Calculated properties

- AcPdAs [#194]: r2SCAN meta-GGA D(EF) with spin-orbit interaction 0.08 per eV per atom
- NaAlSi3O8 [#2], at 300 K: r2SCAN meta-GGA frequency at 90% cumulative lattice thermal conductivity for 100 nm grains 570 1/cm
- C12H10O16Tb2 [#2]: r²SCAN+rVV10 modulus of rigidity (G) 23.2 GPa, modulus of elasticity in tension 59.9 GPa, Poisson's ratio 0.29, mass density 3.07 g/cm³, bulk modulus B 36.4 GPa, universal anisotropy 4.5
- Ga4Al2O9 [#165]: r2SCAN meta-GGA electron polaron coupling constant α 1.38, polaron binding energy E_pol (electron) 121 meV, polaron effective mass m*p (electron) 0.40 m0, average LO phonon energy 86 meV
- TiTa2Co9 [#123]: r2SCAN meta-GGA K0 234 GPa
- Er5Mo2O12 [#5]: r²SCAN+U C11 314 GPa, C12 105 GPa, C13 132 GPa, C22 273 GPa, C23 108 GPa, C33 302 GPa
- BiMg2O2(PO4) [#62], Pb-on-Bi substitution, in the growth that favours it most: r²SCAN with HSE06 band edges E_f(q = 0, EF = E_VBM) 1.06 eV, E_f(q = -1, EF = E_VBM) 2.79 eV
- MoAgCl6 [#148], +2% uniaxial strain along [1-100]: BEEF-vdW density of electronic states g(E) within roughly 0.2 eV on either side of the Fermi level 0.624 states/eV per atom, electron spin polarization in an energy window around EF 99.97 %, largest single-site spin moment (m_max) 0.927 Bohr magnetons
- Pt2PdIn [P21/m]: r2SCAN meta-GGA worst-axis ρ0λ 15.6 ×10⁻¹⁶ Ω m²
- FeRu4Ir4 [#139]: r2SCAN meta-GGA iron 3d density of states at the Fermi energy per eV per iron atom 0.90, ruthenium 4d density of states at the Fermi energy per eV per ruthenium atom 1.01, iridium 5d density of states at the Fermi energy per eV per iridium atom 0.81
- Ta3AlC2 [P63/mmc]: r2SCAN meta-GGA charge-current spin polarization Pj (majority spin positive) 0.00 %, smallest principal plasma frequency 1.57 eV, ħω_p (largest principal component) 1.83 eV, ρ0λ 79.1 10⁻¹⁶ Ω m², ρλ figure of merit along the optimum axis 73.5 10⁻¹⁶ Ω m², ρ0λ along the worst transport axis 93.4 10⁻¹⁶ Ω m²
- NbMoPt4 [#47]: DFT (PBEsol) formation enthalpy -0.57 eV/atom
- Fe3CoPtNi7 [#25]: EAM (force field) K0 168 GPa
- Zr4Co2In5 [P2/m], (100) surface, ending in half a plane of In over In and Zr: r2SCAN meta-GGA local magnetic moment of the topmost Co atoms 1.09 Bohr magnetons
- Ba3Mg [#123]: r2SCAN meta-GGA V/N 55.3 Å3/atom
- C49 TiSi2 [#63], -2% biaxial strain in the (100) plane: AM05 V/N 13.4 Å3/atom; vs lab value: unstrained TiSi2 (Fddd): volume = 14.14 Å³/atom (diffraction)
- MoRhCo [#11]: DFT (PBEsol) density of electronic states g(E) within roughly 0.2 eV on either side of the Fermi level 0.994 states/eV per atom, modulus of rigidity (Hill average) 132.9 GPa, E_Hill 346.1 GPa, Poisson's ratio νH in the Hill approximation 0.302, longitudinal sound velocity vl (polycrystalline) 6.499 km s⁻¹, shear sound speed (polycrystalline) 3.461 km s⁻¹
- RhS2O6F2 [#2]: r²SCAN+rVV10 C11 79.4 GPa, C12 9.5 GPa, C13 15.6 GPa, C22 44.2 GPa, C23 14.2 GPa, C33 31.5 GPa
- BaHg2(AsO4)2 [#148]: HSE06 hybrid DFT calculated electronic band gap 2.62 eV
- LiSc8(NH)(NH2)3F20 [#1]: HSE06 hybrid DFT calculated minimum direct band gap 4.67 eV
- SrIrPtAl2 [#129]: r2SCAN meta-GGA (remark: metallic, and in good metals electrons carry most of the heat) K/G 2.49, vl 4.31 km s⁻¹, S-wave velocity VS 2.20 km s⁻¹, average sound velocity 2.47 km s⁻¹, T_Debye 274 K, minimal lattice thermal conductivity (k_min) 0.67 W/(m·K)
- La6GeSb2Te3 [C2/m]: r²SCAN+rVV10 V/N 33.7 Å3/atom
- Ca3PtAg2 [#65]: r2SCAN meta-GGA formation enthalpy -0.52 eV/atom
- Co2MnGe [#44]: r2SCAN meta-GGA formation enthalpy -0.12 eV/atom; vs lab value: Co2MnGe (Fm-3m): formation enthalpy = -127 kJ/mol (at 298 K, by direct synthesis calorimetry)
- Al2GeSe [I-42d]: DFT-LDA electron effective mass m* 0.33 m0
- SrAgSeF [#129]: r2SCAN meta-GGA K0 59 GPa
- Sr11Al4Sn3 [Fm-3m]: r2SCAN meta-GGA logarithmic derivative of the magnetic moment with respect to volume 0.24, bulk modulus B 29.3 GPa
- Ti4CuC2S [#187]: r2SCAN meta-GGA unscreened Drude ħω_p 2.99 eV, smallest eigenvalue of the unscreened plasma frequency tensor 2.30 eV, energy of the lowest plasmon mode 10.17 eV, solar absorptance of an opaque sample 47 %, visible transmittance T_vis at a film thickness of 10 nm 32 %, width of the hyperbolic frequency range 0.00 eV
- RbH2I3O9 [P1], Ca on Rb's site, site 1a at 0.28 0.63 0.3: r²SCAN with HSE06 band edges ε(+/-) − Ev 2.93 eV, Ec − ε(+/-) 1.91 eV
- MgTiO(BO3) [#14]: HSE06 hybrid DFT calculated electronic band gap 2.91 eV
- Cu2MgSiS4 [#121], N-on-S substitution: HSE06 hybrid DFT (remark: further charges may be stable) ε(0/-) − Ev 0.65 eV, Ec − ε(0/-) 2.32 eV
- HfTi2Sn [Pmmm]: GAM (remark: without LO-TO splitting) maximum zone-center phonon frequency (no LO-TO splitting) 245 1/cm